La₅YN₆ (space group C2/m), mobile holes (h⁺)
functional: r2SCAN + spin-orbit coupling
remark: The undoped crystal's own electrons and holes change the coefficient by 10 μV/K or more up to 10¹⁸ per cm³ at 300 K, up to 10²⁰ at 600 K and up to 10²⁰ at 900 K, and the second set's often at heavier doping and lower temperature too. Those values, of which some even have their sign reversed, hang on the gap, and on giving electrons and holes the same relaxation time. r2SCAN usually makes a gap too narrow. HSE06 gives these bands a gap of 0.74 eV
highest power factor over relaxation time (300 K): 23 ×10¹⁰ W/(m K² s)
highest power factor over relaxation time (600 K): 57 ×10¹⁰ W/(m K² s)
highest power factor over relaxation time (900 K): 76 ×10¹⁰ W/(m K² s)

MgHfAu4 (space group C2/m)
functional: DFT (r2SCAN)
calculated band gap: 0.00 eV

AlN (space group P63mc), Ca migration by the vacancy mechanism, wurtzite, on Al's site, paired with a vacancy of Al, charge -4
functional: hybrid DFT (HSE06)
remark: The guest and the vacancy have formal charges of one sign, so they may repel, and be kept together only by the definition
migration barrier (within the (0 0 1) plane): 2.63 eV
top of the highest hop in which the guest moves: 0.54 eV

Ni₅Cu₆ (space group C2/m)
functional: DFT (r2SCAN)
plasma frequency: 4.70 eV
rms Fermi velocity: 3.43 ×10⁵ m/s
resistivity times mean free path: 11.1 ×10⁻¹⁶ Ω m²
lowest plasma frequency: 4.55 eV
highest plasma frequency: 4.92 eV
resistivity times mean free path along best axis: 10.8 ×10⁻¹⁶ Ω m²

Na3DyTm2S6 (space group C2/m)
functional: DFT (r2SCAN)
remark: 4f levels left out
calculated least direct gap: 3.10 eV

Rb₂NaFeO₃ (space group Cmme)
functional: r2SCAN+U
volume: 17.4 Å³/atom

BiAsTeSe2 (space group R3m)
functional: r2SCAN+rVV10
calculated layer band gap: 1.02 eV
calculated layer least direct gap: 1.40 eV

Y2SeS2 (space group Immm), holes
functional: r2SCAN + spin-orbit coupling
Seebeck coefficient at 600 K (doping 1e+18 per cm³): 665 μV/K
Seebeck coefficient at 600 K (doping 1e+19 per cm³): 467 μV/K
Seebeck coefficient at 600 K (doping 1e+20 per cm³): 275 μV/K
Seebeck coefficient at 600 K (doping 1e+21 per cm³): 119 μV/K

Cs₂Ce₃S₆ (space group C2/m)
functional: r2SCAN+rVV10
field gradient Vzz (Cs): -11.7 ×10²¹ V/m²
field gradient's asymmetry (Cs): 0.00
quadrupole coupling size (Cs): 0.969 MHz
highest NQR line (Cs): 0.208 MHz

CoPt₇ (space group Fm-3m)
functional: MEAM (force field)
lowest optical phonon at the zone centre (negative if imaginary): 89.37 cm⁻¹

V₃FeRu₂ (space group P4/mmm)
functional: DFT (r2SCAN)
colour CIELAB (L*): 81
colour CIELAB (a*): 1
colour CIELAB (b*): -5
colour CIELAB (C*): 5

calcium pyrotantalate (Ca₂Ta₂O₇) (space group C2/m), evaluated at temperature T = 600 K
functional: DFT (r2SCAN)
lattice thermal conductivity (a): 3.0 W/(m K)
lattice thermal conductivity (b): 2.2 W/(m K)
lattice thermal conductivity (c): 2.5 W/(m K)

Zr₄VFe₅ (space group P4/mmm)
functional: DFT (r2SCAN)
electrons per atom (filled shells, Zr 4d): 3.2
band centre from the Fermi level (filled shells, Zr 4d): -2.09 eV
electrons per atom (filled shells, V 3d): 3.9
band centre from the Fermi level (filled shells, V 3d): -2.11 eV
electrons per atom (filled shells, Fe 3d): 6.8
band centre from the Fermi level (filled shells, Fe 3d): -2.03 eV

wurtzite-derived cadmium germanium nitride, conduction-band electrons
functional: r2SCAN + spin-orbit coupling
Seebeck coefficient at 900 K (doping 1e+18 per cm³): -404 μV/K
Seebeck coefficient at 900 K (doping 1e+19 per cm³): -216 μV/K
Seebeck coefficient at 900 K (doping 1e+20 per cm³): -78 μV/K

tetragonal TlInTe2 (space group I4/mcm), electrons
functional: HSE06 + spin-orbit coupling
Seebeck coefficient at 900 K (doping 1e+18 per cm³): -523 μV/K
Seebeck coefficient at 900 K (doping 1e+19 per cm³): -439 μV/K
Seebeck coefficient at 900 K (doping 1e+20 per cm³): -248 μV/K
Seebeck coefficient at 900 K (doping 1e+21 per cm³): -84 μV/K

germanium(II) sulfide (GeS) (space group P2₁/m)
functional: HSE06 + spin-orbit coupling
undoped conductivity over relaxation time (300 K): 0.00015 ×10¹⁸ per Ω m s
undoped conductivity over relaxation time (600 K): 0.038 ×10¹⁸ per Ω m s
undoped conductivity over relaxation time (900 K): 0.31 ×10¹⁸ per Ω m s

TaO(AsO₄) (space group Pnma)
functional: DFT (r2SCAN)
bulk modulus: 122 GPa

YAlC (space group Cmcm)
functional: HSE06 + spin-orbit coupling
undoped Seebeck coefficient (a, 300 K): -20 μV/K
undoped Seebeck coefficient (a, 600 K): -34 μV/K
undoped Seebeck coefficient (a, 900 K): -37 μV/K
undoped Seebeck coefficient (b, 300 K): -7 μV/K
undoped Seebeck coefficient (b, 600 K): -11 μV/K
undoped Seebeck coefficient (b, 900 K): -11 μV/K

Lu₂Ru₃Si₅ (space group P4/mnc)
functional: DFT (r2SCAN)
states at the Fermi level: 0.22 per eV per atom

dibarium trisilicate (Ba₂Si₃O₈) (space group P2₁)
functional: PBEsol ΔSCF, scaled to measurement
estimated energy of Ce³⁺'s lowest 4f-5d absorption: 3.93 eV

CrO (space group Cccm)
functional: r2SCAN+U
rms displacement along one axis at 0 K (Cr): 0.043 Å
rms displacement along one axis at 0 K (O): 0.053 Å

YZr2Rh2 (space group I4/mmm)
functional: DFT (r2SCAN)
calculated band gap: 0.00 eV

Li₂ScTlS₂Se₂ (space group P1)
functional: hybrid DFT (HSE06)
calculated band gap: 2.52 eV

La2MgCu4Si3 (space group P-4m2)
functional: DFT (r2SCAN)
electrons per atom (filled shells, Si 3p): 3.4
band centre from the Fermi level (filled shells, Si 3p): -2.80 eV

Cd4Mn6TeS3Se6 (space group Pm)
functional: MACE-MPA-0 (machine-learned potential)
shear modulus (Hill average): 13.81 GPa
Young's modulus (Hill average): 37.40 GPa
Poisson's ratio (Hill average): 0.354
longitudinal speed of sound in a polycrystal: 3.688 km/s
transverse speed of sound in a polycrystal: 1.754 km/s
elastic Debye temperature: 195.1 K

Sc₄Pt₃Ga (space group R-3m), substitutional Si on the Ga site, 1-in-4 replacement
functional: PET-OMat-S (machine-learned potential)
substitution energy: 0.07 eV

(1 1 0)-oriented vacancy-ordered double perovskite cesium hexachlorozirconate surface, 14.6-Å-thick slab
functional: DFT-LDA
surface electron affinity: 3.72 eV

Sr₃CdRhO₆ (space group R-3c)
functional: DFT (r2SCAN)
other spins edge below the valence band top: 0.19 eV
other spins edge above the conduction band bottom: 2.47 eV

La₂RhPtP₂ (space group P-6m2)
functional: DFT (r2SCAN)
volume: 20.9 Å³/atom

germanium(IV) nitride (Ge₃N₄) (space group P-43m)
functional: DFT (r2SCAN)
shear modulus: 110 GPa
Young's modulus: 273 GPa
experiment: Ge3N4 (Fd-3m): shear modulus = 188 GPa (laser ultrasonics)

Cs₂NiPd₃F₁₂ (space group C2/m)
functional: hybrid DFT (HSE06)
sizes of the largest moments within atomic spheres (Ni): 1.74 μB
sizes of the largest moments within atomic spheres (Pd): 1.42 μB

Sr₄ZnGa₂ (space group I4/mmm)
functional: DFT (r2SCAN)
resistivity times mean free path along worst axis: 67.3 ×10⁻¹⁶ Ω m²